Computed values

| compound | symmetry | system | lab value | theory | remark | result |
|---|---|---|---|---|---|---|
| KW₃Cl₉ | P3̄1m | - | - | r2SCAN+U and PBEsol+U | - | frequency of the most intense IR-active phonon 259 cm⁻¹; integrated molar absorption coefficient of the strongest IR band 318 km/mol; summed IR intensity ΣI_IR 1103 km/mol; max. polar LO freq. 330 cm⁻¹ |
| Ti₄Fe₂AlC₅ | P6₃/mmc | double counting: fixed, bands: r2scan, kelvin: 600 | - | r2SCAN+DMFT at 600 K with a fixed double counting, paramagnetic | - | DMFT gap in the paramagnetic phase 0.0 eV; mass enhancement m*/m from DFT+DMFT 1.26; DMFT Sommerfeld coefficient C_el/T per formula unit 7.9 mJ/(mol K²); max. long-lived local moment m_z (DMFT, PM phase) 0.24 Bohr magnetons; largest equal-time local moment ⟨m_z²⟩^(1/2) from dynamical mean-field theory (DMFT) 1.70 Bohr magnetons |
| 2H-barium nickelate | P6₃/mmc | - | volume 13.20 Å³/atom (diffraction) | r2SCAN+U | - | volume per atom 13.2 Å3/atom |
| BiTeF | P3m1 | uniaxial [112̄0] strain of -0.8% | - | SevenNet-0+D3(BJ) (machine-learned potential) | doubtful: it relaxed to a cell whose proportions differ from the given one's by over 8% | softest optical mode frequency at q = 0 (negative if unstable) 81.26 cm⁻¹ |
| PdNiAu₆ | I4/mmm | - | - | DFT-r2SCAN | - | elastic tensor component C33 175.4 GPa; elastic tensor component C44 48.91 GPa; isotropic Poisson ratio (VRH) 0.433; polycrystalline longitudinal sound velocity 3.351 km s⁻¹; shear sound speed (polycrystalline) 1.155 km s⁻¹; θ_D^el 154.1 K |
| HfNbO3N | P21 | - | - | DFT-r2SCAN | - | magnetic moment per atom 0.00 μB/atom |
| Mn₂IrIn | F4̄3m | - | - | PET-OMat-S (machine-learned potential) | not the ground state | softest optical mode frequency at q = 0 (negative if unstable) 126.3 cm⁻¹ |
| LaMgPt2Zn2 | P-3m1 | - | - | DFT-r2SCAN | - | ⟨V_Bader⟩(La) 21.9 Å³; ⟨V_Bader⟩(Mg) 5.8 Å³; ⟨V_Bader⟩(Pt) 28.5 Å³; ⟨V_Bader⟩(Zn) 15.4 Å³ |
| CdIn₄P₄S | R3m | electrons | - | HSE06 + spin-orbit coupling | - | thermopower at 600 K for a doping level of 1e+18 cm⁻³ -297 uV/K; thermopower at 600 K for a doping level of 1e+19 cm⁻³ -127 uV/K |
| NbBeBi | Cmcm | - | - | r2SCAN+rVV10 | - | electric field gradient V_zz at Nb 2.06 ×10²¹ V/m²; niobium electric field gradient (EFG) asymmetry parameter 0.04; Nb quadrupolar coupling constant C_Q (absolute value) 15.9 MHz; highest pure quadrupole resonance frequency of niobium 2.65 MHz; electric field gradient V_zz at Be 0.27 ×10²¹ V/m²; beryllium electric field gradient (EFG) asymmetry parameter 0.30 |
| hexagonal MnAs (101̄1)/tetragonal Bi₂O₂Se (101) | - | - | - | r2SCAN+rVV10 | - | minimum interfacial distance 1.97 angstrom |
| tetragonal Si₃Ge (112) [diamond structure (110)]/pyrite-type RuTe₂ (110) | - | - | - | r2SCAN+rVV10 | - | work of separation (WoS) 1.78 J m⁻²; minimum interfacial distance 2.40 angstrom; interfacial dipole 0.46 eV |
| Ag2ZnSnTe4 | I-42m | - | - | r2SCAN+rVV10 | - | electric field gradient V_zz at Sn 1.87 ×10²¹ V/m²; tin electric field gradient (EFG) asymmetry parameter 0.00; electric field gradient V_zz at Te 42.8 ×10²¹ V/m²; tellurium electric field gradient (EFG) asymmetry parameter 0.54 |
| Hf5Zn | P-62m | - | - | PET-MAD-S 1.6 (machine-learned potential) | - | softest optical mode frequency at q = 0 (negative if unstable) 73.83 cm⁻¹ |
| Sr₃Os₂O₉ | R3̄m | - | - | r2SCAN, from the optical spectrum | - | plasma frequency of the conduction electrons 1.70 eV |
| NaLi₂CoF₆ | P1 | - | - | r2SCAN+U | - | electric field gradient V_zz at Na 0.45 ×10²¹ V/m²; sodium electric field gradient (EFG) asymmetry parameter 0.39; Na quadrupolar coupling constant C_Q (absolute value) 1.14 MHz; highest pure quadrupole resonance frequency of sodium 0.586 MHz; electric field gradient V_zz at Co 21.2 ×10²¹ V/m²; cobalt electric field gradient (EFG) asymmetry parameter 0.05 |
| Y₂RuIn₃ | P6₃/mmc | - | - | DFT-r2SCAN | - | worst-axis ρ_0λ 32.0 ×10⁻¹⁶ Ω m² |
| YHSe | P6̄m2 | - | - | DFT-r2SCAN | - | modulus of rigidity 67.0 GPa; Young's modulus 160 GPa; Poisson's coefficient ν 0.19; ρ 5.61 g/cm³; inverse volume compressibility 87.3 GPa; universal anisotropy index A^U 0.03 |
| Zn₄PbGeO₈ | C2/m | - | - | DFT-HSE06 | - | average distance from the Pb site to its 6 nearest neighbors 2.146 angstrom |
| calcium hexafluorosilicate (CaSiF₆) | R3̄ | - | CaSiF6 (phase not stated): density 2.66 g/cm³ (291 K) | DFT-r2SCAN | - | modulus of rigidity 19.9 GPa; Young's modulus 38.2 GPa; Poisson's coefficient ν -0.04; ρ 2.80 g/cm³; inverse volume compressibility 8.3 GPa; universal anisotropy index A^U 7.8 |
| Sr2BN2F | Pnma | - | - | DFT-r2SCAN | - | peak center of the strongest Raman line 1072 cm⁻¹; Raman peak area percent (strongest line) 26; Raman efficiency (strongest line) 96 ×10⁻⁹ per cm per sr; Raman efficiency summed over all modes 360 ×10⁻⁹ per cm per sr; average electronic dielectric constant 3.38 |
| CaMgPd | Pnma | - | - | DFT-r2SCAN | - | critical temperature for superconductivity with Coulomb parameter μ* = 0.10 0.00 K; critical temperature for superconductivity with Coulomb parameter μ* = 0.16 0.00 K |
| PdAuNiIn | Pmmm | - | - | HSEsol+SOC | - | density of states N(E) averaged over approximately E_F ± 0.2 eV 0.178 states/eV per atom; Fermi-surface average of v_F 5.802 10⁵ m/s |
| La4CuAl | P21/m | - | - | DFT-r2SCAN | - | plasma energy ħω_p 2.31 eV; RMS Fermi velocity 2.53 ×10⁵ m/s; electrical resistivity times electron MFP 25.0 ×10⁻¹⁶ Ω m²; minimum plasma frequency 2.20 eV; maximum plasma frequency 2.43 eV; ρλ product along the best axis 22.5 ×10⁻¹⁶ Ω m² |
| BaNi2Al3 | Cmcm | - | - | DFT-r2SCAN | - | mean Bader charge on barium atoms 1.02 e; mean Bader charge on nickel atoms -2.09 e; mean Bader charge on aluminum atoms 1.05 e |
| β-silicon nitride | - | point defect Ga_Si | - | DFT-HSE06 | further charges may be stable | acceptor ionization energy (0/-1) 0.69 eV; (0/-1) acceptor level below the conduction band 5.08 eV |
| hydrogen (H) | Pa3̄ | at 3 GPa | - | rVV10 | doubtful: two programs disagree under rVV10 | softest optical mode frequency at q = 0 (negative if unstable) 130.3 cm⁻¹ |
| La₂YRhO₆ | P2₁/c | - | - | DFT-r2SCAN | - | E(VB) − E(VB−1) 0.00 eV |
| BaSeO3 | P21/m | electrons | - | HSE06 + spin-orbit coupling | - | thermopower at 600 K for a doping level of 1e+18 cm⁻³ -695 uV/K; thermopower at 600 K for a doping level of 1e+19 cm⁻³ -497 uV/K; thermopower at 600 K for a doping level of 1e+20 cm⁻³ -303 uV/K; thermopower at 600 K for a doping level of 1e+21 cm⁻³ -132 uV/K |
| InAsO₃ | R3m | - | - | DFT-r2SCAN | - | mean Bader charge on indium atoms 2.01 e; mean Bader charge on arsenic atoms 1.77 e; mean Bader charge on oxygen atoms -1.26 e |
| CrZr₆Br₁₂ | R3̄ | - | - | DFT-r2SCAN | - | compression modulus 18 GPa |
| Ti3GeN | Cmcm | - | - | DFT-r2SCAN | - | orbital-resolved DOS at E_F for Ti 3d (eV⁻¹ per Ti atom) 0.70; orbital-resolved DOS at E_F for Ge 4s (eV⁻¹ per Ge atom) 0.008; orbital-resolved DOS at E_F for Ge 4p (eV⁻¹ per Ge atom) 0.13; orbital-resolved DOS at E_F for N 2p (eV⁻¹ per N atom) 0.034 |